DFT results

[LDA] ScCuS2 [P3m1]: calculated Eg (direct) = 1.443 eV [measured: smallest direct gap 2.3 eV (optical absorption)]
[r²SCAN+rVV10] K3Pd4Bi4 [Pm]: current spin polarization (I_maj − I_min)/(I_maj + I_min) = 0.0 %, root mean square Fermi velocity = 4.20 10⁵ m/s, minimum directional plasma frequency = 1.11 eV, resistivity × mean free path (ρλ) = 46.1 10⁻¹⁶ Ω m², ρλ along the best axis = 22.6 10⁻¹⁶ Ω m², resistivity–mean free path product along the least favorable axis = 141.0 10⁻¹⁶ Ω m²
[PBEsol+DMFT at 600 K] BeMnF4 [Cmcm], double counting: following, kelvin: 600: magnetic-ion contribution to the states at the poorer edge of the DMFT gap (0 if there is no gap or a wide band sets it) = 0.0 %, DMFT average long-lived local moment per Mn atom = 4.9 μ_B
[MACE-MPA-0 (machine-learned potential)] BaTi3O6 [P4/mmm]: ΔEf = -2.80 eV per atom
[GGA-PBEsol] LiN3 [R-3m]: wavenumber of the lowest-lying optical phonon at the Brillouin zone centre (negative if imaginary) = 114.5 cm-1, average high-frequency dielectric constant = 2.830, zero-frequency electronic refractive index (directional average) = 1.682, signed birefringence (nε − nω) = 0.566
[PET-MAD-S 1.6+D3(BJ) (machine-learned potential)] HfZr2Se6 [R-3], atomically thin sheet, 3 layers thick: cleavage energy Ecl = 0.34 J/m2
[GGA-PBEsol] GaAlN2 [P-4m2] (remark: without LO-TO splitting): highest optical phonon frequency at Γ = 767 cm-1
[r²SCAN+rVV10] Rb2AgCuBr6 [I4/mmm]: ΔEf = -1.06 eV per atom
[r²SCAN] Fr5Pb2F9 [I4/mmm]: calculated density = 6.66 g/cm³, energy relative to competing phases = 18 meV per atom
[HSE] Cs6Pd5Se12 [P-1]: calculated smallest valence-to-conduction band separation at the same k-point = 1.70 eV
[r²SCAN] orthorhombic CaMoO3: total magnetic moment per atom = 0.00 μB/atom
[r²SCAN] CsPaO3 [P63/mmc]: ΔEf = -3.24 eV per atom